Simulation summary

DFT (r2SCAN) predicts that BaO<sub>3</sub>Sr<sub>2</sub> (Immm) (remark: doubtful) has an electron effective mass of 0.52 m₀. r²SCAN+SOC predicts that n-type conduction in AgBHg<sub>2</sub>S<sub>4</sub> (Pmn2<sub>1</sub>) has a (S²σ/τ)_max at T = 300 K of 1.5 ×10¹⁰ W/(m K² s), a (S²σ/τ)_max at T = 600 K of 4.1 ×10¹⁰ W/(m K² s) and a (S²σ/τ)_max at T = 900 K of 7.3 ×10¹⁰ W/(m K² s). hybrid DFT (HSE06) gives cubic F<sub>2</sub>Sr (Fm-3m) a calculated direct band gap of 9.04 eV. r²SCAN+rVV10 gives HNbPo<sub>2</sub> (R3m) an average Bader charge of Nb of 1.25 e, an average Bader charge of H of -0.49 e and an average Bader charge of Po of -0.38 e. DFT (r2SCAN) gives AsGaLaRh<sub>2</sub> (P4/nmm) an electron occupation of the 4s subshell per gallium atom of 1.1, a band center ε_4s − E<sub>F</sub> of occupied Ga states of -6.71 eV, an electron occupation of the 4p subshell per gallium atom of 2.0, a band center ε_4p − E<sub>F</sub> of occupied Ga states of -3.05 eV, an electron occupation of the 4s subshell per arsenic atom of 1.5 and a band center ε_4s − E<sub>F</sub> of occupied As states of -12.06 eV. HLE17 predicts that Co<sub>2</sub>Mo<sub>2</sub>NiPt (P4/mmm) has an average DOS within approximately ±0.2 eV of the Fermi level of 0.969 states/eV per atom. DFT (r2SCAN) predicts that the neutral Si vacancy (VSi) in Mg<sub>2</sub>P<sub>4</sub>SiSn (I-4) (Si-rich) (remark: ends as P on Si's site beside a vacancy of P) has a change in total magnetic moment of 0.0 Bohr magnetons. r²SCAN+rVV10 predicts that B2 AlOs has a modulus of rigidity (G) of 137 GPa and an elastic modulus (E) of 350 GPa. rev-vdW-DF2 predicts that SnO2 (P-3m1) (remark: doubtful) has a directionally averaged hole effective mass (harmonic mean) of 2.450 m₀. AM05 gives IrGe (Pnma) a volume of 15.4 Å3/atom. Experiment gives IrGe (Pnma) a volume of 15.37 Å³/atom (diffraction). GW (G₀W₀@r²SCAN) gives F<sub>6</sub>MnNi (R-3) a calculated direct band gap of 4.26 eV, a calculated energy gap including spin-orbit interaction of 3.82 eV, a magnitude of the valence-band-edge exchange splitting of 0.82 eV, an absolute energy difference between the majority- and minority-spin CBMs of 0.41 eV, a QP weight at the VBM of 0.63 and a quasi-particle pole strength at the conduction band bottom of 0.68. r²SCAN+rVV10 gives the ErMg(111) (Pm-3m)/InSe(0001) (P6<sub>3</sub>/mmc) interface a shortest distance across the interface of 2.57 Å and a dipole potential step across the interface of -2.56 eV. hybrid DFT (HSE06) gives a Cl-for-O substitution (ClO) in benitoite-type BaO<sub>9</sub>Si<sub>4</sub> (site 12l at 0.11 0.44 0.11) a (-/+) CTL above the VBM of 4.51 eV and a (-/+) CTL below the CBM of 1.68 eV. r²SCAN+SOC gives Ni3Pd3Pt2 (Immm) an orbital moment μ<sub>L</sub> of Pt for spins parallel to the a axis of 0.118 Bohr magnetons. MACE-MPA-0 (machine-learned potential) gives GeTiZr (P-62m) a softest optical mode frequency at q = 0 (negative if unstable) of 120.0 cm⁻¹. r²SCAN+U gives ZnNiAl4O8 (R3m) (at 300 K) a median free path of the heat carriers of 7.4 nm, a median group velocity of heat-carrying phonons of 4.1 km s⁻¹ and a median relaxation time τ of the heat carriers of 1.9 ps.